r2SCAN meta-GGA predicts that AuCu$_3$Mg$_4$ (No. 123) has an interband ε$_2$ at 3 eV of 4.2 and an interband ε$_2$ at 5 eV of 3.4.
r²SCAN+rVV10 shifted to the HSE06 gap predicts that PtTeSe$_4$ (No. 12) has a long-wavelength index of refraction of 4.60, a high-frequency relative permittivity of 21.1, a n(589 nm) of 5.12, a birefringence in the long-wavelength limit of 0.471, a birefringence at 589 nm of 0.628 and a photon energy hν at the 1 per micron onset of direct absorption of 0.69 eV.
HSE06 hybrid DFT gives InMgLi$_2$ (No. 225) a calculated band-gap energy of 0.00 eV.
r2SCAN meta-GGA predicts that Ga$_4$Ni$_5$Y$_2$ (No. 69) has a V$_{zz}$(Y) of -4.30 ×10²¹ V/m², a quadrupole asymmetry parameter for yttrium of 0.87, a V$_{zz}$(Ga) of -8.96 ×10²¹ V/m², a quadrupole asymmetry parameter for gallium of 0.44, a magnitude of C$_Q$(Ga) of 37.0 MHz and a highest Ga NQR frequency of 19.1 MHz.
r²SCAN+rVV10 shifted to the HSE06 gap gives GaTlI$_4$ (No. 14) a RI at 589 nm (42° from the c axis) of 2.25, a refractive index n$_b$ at 589 nm of 2.26 and an index of refraction at 35° to the a-axis for a wavelength of 589 nm of 2.28.
HSE06 hybrid DFT predicts that Mn2Am3Sb3O14 (R-3m) has a calculated band-gap energy of 2.20 eV.
HSE06 hybrid DFT predicts that GaInAs$_2$ (No. 25) (remark: doubtful) has a ⟨v$_F$⟩ of 12.84 10⁵ m/s.
r2SCAN meta-GGA predicts that Zn$_{15}$Pt$_2$Zr$_2$ (No. 166) has a cell volume per atom of 14.8 Å3/atom.
HSE06 hybrid DFT gives a random alloy of La2SnZrO7 (Fd-3m) a calculated fundamental gap including spin–orbit effects of 5.37 eV and a calculated minimum direct band gap of 5.55 eV.
HSEsol+SOC gives Zr3TiC (Pm-3m) a cell volume per atom of 18.5 Å3/atom.
r2SCAN meta-GGA predicts that Ta$_2$Sr$_2$O$_7$ (No. 36) (-0.75% uniaxial strain along [010]) has a unit-cell edge length a of 3.970 Å, a unit-cell parameter b of 27.15 Å, a length of lattice vector c of 5.717 Å, a mass density of 6.996 g/cm3, an average distance from each atom to its closest neighbor of 2.040 Å and a minimum distance from O to its nearest neighbors of 1.858 Å. Experiment gives Ta2Sr2O7 (Cmc21) a = 3.94, b = 27.15, c = 5.692 Å (diffraction, on the paper's own axes).
r²SCAN+rVV10 with HSE06 band edges predicts that Al on Mg's site in Mg2Cd2TeSe3 (C2) (in the growth that favours it most) has an E$_{form}$ at the VBM (q = +1) of -1.57 eV, an E$_{form}$ at the VBM (q = 0) of 0.78 eV and an E$_{form}$ at the VBM (q = -1) of 3.94 eV.
DFT (PBEsol) gives Pt$_2$Te (No. 194) (+3% uniaxial strain along [1-100]) a lowest Γ-point phonon frequency excluding acoustic modes (imaginary reported as negative) of 53.92 1/cm.
HSE06 hybrid DFT predicts that PdCaF$_6$ (No. 163) has a high-frequency relative permittivity of 2.47, an index of refraction (n) of 1.57, a birefringence Δn of 0.024, a below-gap reflectance of 0.049 and an electronic part of the polarisability (α$_{el}$) of 8.84 Å³ per formula unit.
SOGGA gives a neutral Cu-on-Mn antisite in CuMnSeTe (Cm) (32-atom cell) a density of states N(E) averaged over approximately E$_F$ ± 0.4 eV of 0.557 states/eV per atom, a spin polarisation of the electronic states near the Fermi level of 7.28 %, a net spin magnetization integrated over the cell of 3.928 Bohr magnetons and a largest atomic spin magnetic moment of 3.899 Bohr magnetons.
r²SCAN+SOC predicts that CoLaN (No. 131) has a Co orbital moment for magnetization along the c axis of 0.059 Bohr magnetons, a N orbital moment for magnetization along the c axis of 0.002 Bohr magnetons, a Co orbital moment for magnetization along the a axis of 0.066 Bohr magnetons and a N orbital moment for magnetization along the a axis of 0.000 Bohr magnetons.